First-principles data

Mn2Pd9Au in P4/mmm / DFT-r2SCAN / nearest neighbours (Mn–Pd): 2.74 Å / nearest neighbours (Pd–Pd): 2.75 Å / nearest neighbours (Pd–Au): 2.77 Å
SrMgAgAu2 in I-4m2 / DFT-r2SCAN / colour CIELAB (L*): 86 / colour CIELAB (a*): -6 / colour CIELAB (b*): 3 / colour CIELAB (C*): 7
LaScS3 in Pnma / DFT-HSE06 / calculated band gap: 2.8 eV
Cs2PoI6 in Fm-3m / r²SCAN+rVV10 / electrons per atom (filled shells, Cs 5p): 6.0 / band centre from the valence band top (filled shells, Cs 5p): -7.41 eV / electrons per atom (filled shells, Po 6p): 3.1 / electrons per atom (filled shells, I 5p): 5.4 / band centre from the valence band top (filled shells, I 5p): -1.19 eV
CaMgCo2Ge2 in P-3m1 / DFT-r2SCAN / field gradient Vzz (Ca): -1.06 ×10²¹ V/m² / field gradient's asymmetry (Ca): 0.21 / quadrupole coupling size (Ca): 1.04 MHz / highest NQR line (Ca): 0.223 MHz / field gradient Vzz (Mg): 1.66 ×10²¹ V/m² / field gradient's asymmetry (Mg): 0.19
Sc2Co5Zn5 in Pmmm / DFT-r2SCAN / volume: 14 Å³/atom
antiperovskite Ti3AlC, isolated Fe solute atom / DFT-r2SCAN (remark: it replaces Al; with a chemical potential of -0.95 eV for the replaced atom) / heat of solution from its element: 0.37 eV
Si2N3H in Cmc21 / DFT-r2SCAN / electronic permittivity: 3.62
La5FeRe3O16 in P-1 / r²SCAN+U / electron mass (at 10° from the normal to the bc plane): 4.7 m_e / electron mass (at 18° from b): 9.2 m_e / electron mass (at 16° from the normal to the ab plane): 15 m_e
Lu3O4F in C2 / DFT-r2SCAN / density: 8.75 g/cm³ / cohesive energy: 6.99 eV/atom
V3Pt contact to BAs(001) / DFT-r2SCAN / interface energy: 1.35 J/m²
SrBi4Ti4O15 in Cmc21 / DFT-r2SCAN / shear modulus: 56.0 GPa / Young's modulus: 138 GPa / Poisson ratio: 0.24 / density: 7.34 g/cm³ / hydrostatic bulk modulus: 86.3 GPa / universal anisotropy index: 0.90 [experiment: density = 7.4456 g/cm³ (orthorhombic, four-layer bismuth layer structure, ceramic, X-ray density, X-ray diffraction)]
V4Cr2Mn3 in P-3m1 / DFT-r2SCAN / mean Bader charge (V): 0.53 e / mean Bader charge (Cr): -0.20 e / mean Bader charge (Mn): -0.58 e
β-Ga2O3/β-AlxIn1−xGaO3 (x = 0.75) heterojunction, (010) orientation, at the in-plane lattice constant of β-Al0.75In0.25GaO3 / a dielectric-dependent hybrid + spin-orbit coupling / electron barrier from the first layer into the second: 0.518 eV / calculated first layer's gap: 5.05 eV / calculated second layer's gap: 5.55 eV
CdIn4P4Se in R3m / r²SCAN and r²SCAN+rVV10 / refractive indices for light polarised (across c): 3.018 / refractive indices for light polarised (along c): 3.017
Pd4Cu3Ga in Fmmm / DFT-PBEsol / density of states within about 0.4 eV of the Fermi level: 0.260 states/eV per atom
chalcopyrite AgGaTe2, -2.25% [110] uniaxial strain / GW (G0W0@HSE06) / calculated band gap: 1.4 eV [experiment: unstrained AgGaTe2 (chalcopyrite, I-42d): band gap = 1.32 eV (direct)]
WCr4Ru in F-43m / DFT-r2SCAN / unscreened plasma energy of free electrons: 3.61 eV / lowest plasmon: 10.73 eV / plasmonic quality −ε1/ε2 at 633 nm: 0.27 / sunlight absorbed by an opaque piece: 34 % / daylight through a 10 nm film: 11 % / mean interband ε2 from 800 to 2500 nm: 64
Rb5AuI4 in I4/mmm, cell parameters taken from Cs5AuI4 / DFT-r2SCAN (remark: without LO-TO splitting) / highest zone-center phonon: 75 cm-1
Ca2ThMoO4(AsO4)(PO4) in I41md / a hybrid's calculation of manganese's light (HSE06 ΔSCF on r²SCAN+U's structure, scaled to measurement) / energy of Mn²⁺'s emission: 2.33 eV
Mg3GeS2Se2 in Cmmm / PET-OMat-S (machine-learned potential) / lowest optical phonon at the zone centre (negative if imaginary): 42.96 cm⁻¹
TlFe2AuCl8 in P-1 / r²SCAN+U+rVV10 shifted to the HSE06 gap / refractive index at 589 nm (at 29° from b): 1.98 / refractive index at 589 nm (at 33° from c): 2.03 / refractive index at 589 nm (at 57° from c): 2.13
La4BiSbTe2 in P2/m / r²SCAN+rVV10 (remark: metallic, and in good metals electrons carry most of the heat) / bulk over shear modulus: 1.87 / longitudinal sound speed: 3.80 km/s / transverse sound speed: 2.13 km/s / mean sound speed: 2.37 km/s / Debye temperature: 216 K / minimum lattice thermal conductivity: 0.42 W/(m K)
ordered Rb0.5Na0.5TlI2 in P2/m / r²SCAN + spin-orbit coupling / valence spin splitting: 0.00 meV / valence spin splitting coefficient α: 0.00 eV Å / conduction spin splitting: 0.00 meV / conduction spin splitting coefficient α: 0.00 eV Å
Y2VRu3 in P63/mmc / DFT-r2SCAN / superconducting gap: 0.99 meV / gap spread: 100 % / London penetration depth: 100 nm / coherence length: 33 nm / Sommerfeld coefficient with phonon enhancement: 15 mJ/(K² mol of formula units) / states of both spins at Fermi level: 0.58 per eV per atom
YbRhB4 in Pbam / DFT-r2SCAN / resistivity times mean free path along worst axis: 35.5 ×10⁻¹⁶ Ω m²
PdP2O6 in Pmna, (001) face, top layer half a layer of O, then 2 O and PdP2, from the bulk band edges / DFT-HSE06 / surface electron affinity: 5.4 eV
Sr3PbBr8 in C222 / r²SCAN+rVV10 / calculated band gap: 4.4 eV
YMgPtAu in F-43m / DFT-r2SCAN / bulk modulus: 104 GPa
AgAuBr2Cl2 in P-1, biaxially strained by -4.5% in the (001) plane / PET-MAD-S 1.6+D3(BJ) (machine-learned potential) / lowest optical phonon at the zone centre (negative if imaginary): 28.60 cm⁻¹
LiCmOSe in P4/nmm / DFT-r2SCAN / electron effective mass: 0.37 m_e
In4Te3 in Pnnm, -4.5% biaxial strain in the (100) plane, other dimensions held / DFT-r2SCAN / energy relative to the unstrained cell: 34.86 meV/atom / mean in-plane stress, positive in tension: -4.181 GPa